compound, symmetry, system, expt., theory, result
MnCu6Ga, P-6m2, -, -, r²SCAN, V/N 12.2 Å3/atom
ZrMoN, No. 129, -, -, r2SCAN+rVV10, K_0 262 GPa
RbMoO3(IO3), No. 33, interstitial H (H_i), -, r2SCAN with HSE06 band edges, (+/0) defect level above the top of the valence band 2.70 eV; (+/0) defect level below the bottom of the conduction band 1.06 eV
scheelite-type KOsO4, -, -, -, r²SCAN, conduction-band effective mass 5.70 m_e
hexagonal La2O3, P-3m1, -1.5% uniaxial strain along [1-100], unstrained La2O3 (Ia-3): volume = 18.62 Å³/atom (diffraction), r2SCAN0, V/N 16.2 Å3/atom
Ba3NiZn2, Pnma, -, -, r²SCAN, g(E_F) 0.88 per eV per atom
defect chalcopyrite CdGa2S4, I-4, -, "smallest direct gap = 3.44 eV (direct, optical absorption), band gap = 3.44 eV (single crystal, photoelectric measurements)", HSE, theoretical direct gap E_g^dir 3.30 eV; theoretical electronic band gap E_g with SOC included 3.27 eV
CsCl-type CeTe, -, -, -, r2SCAN+rVV10, mean Bader basin volume V_Bader of Ce 24.1 Å3; mean Bader basin volume V_Bader of Te 34.9 Å3